Computed values

r²SCAN run on C2LuNi [Amm2], on the lattice of LaNiC2 finished: calculated band gap = 0.0 eV
PBE+U run on Cr2CsF6 [C2] finished: density = 3.31 g/cm³
r²SCAN run on CoF2Na5O4 [P-1] finished: calculated least direct gap = 1.27 eV
r²SCAN run on PtAlGe [F-43m] finished: mean linear thermal expansion at 300 K in the full quasi-harmonic approximation by r2SCAN = 9.6 10⁻⁶/K, share of the positive part of the expansion at 300 K that modes with a negative Grüneisen parameter cancel, by r2SCAN = 1 %
r²SCAN run on double perovskite barium magnesium tungstate finished: density = 7.20 g/cm³, energy above competing phases = -54 meV/atom, cohesive energy = 6.09 eV/atom
HSE06 run on calcium digermanide [P-3m1] finished: calculated band gap = 0.0 eV
PBEsol run on AlBP2 [P3m1] finished: lowest optical phonon at the zone centre (negative if imaginary) = 119.2 cm⁻¹, mean lattice thermal conductivity at 300 K = 54.78 W/(m K), lattice thermal conductivity across the c axis at 300 K = 58.80 W/(m K), lattice thermal conductivity along the c axis at 300 K = 46.75 W/(m K), mean lattice thermal conductivity at 300 K with a single isotope of each element = 55.57 W/(m K)
r²SCAN run on rock-salt GaTe [Fm-3m] finished: resistivity at 300 K = 17 μΩ cm
r²SCAN run on CuLi2P [P6_3/mmc] finished: phonon-limited resistivity at 300 K along the best direction in r2SCAN = 22.41 μΩ cm
r²SCAN run on KMnSb [P4/nmm] finished: largest atomic moment = 4.27 μB, magnetisation = 0.00 T, lead of parallel spins over the best other order = -272 meV per magnetic atom [measured: ordered moment = 4 μB (for Mn, give or take 0.1, at 11 K, by neutron diffraction, on a powder)]
PBEsol run on Na4ICl3 [Pm-3m] finished: volume = 25 Å³/atom
PBE+U run on zinc-blende CdS [F-43m] finished: calculated band gap = 1.1 eV [measured: band gap = 2.42 eV (sphalerite, 298 K)]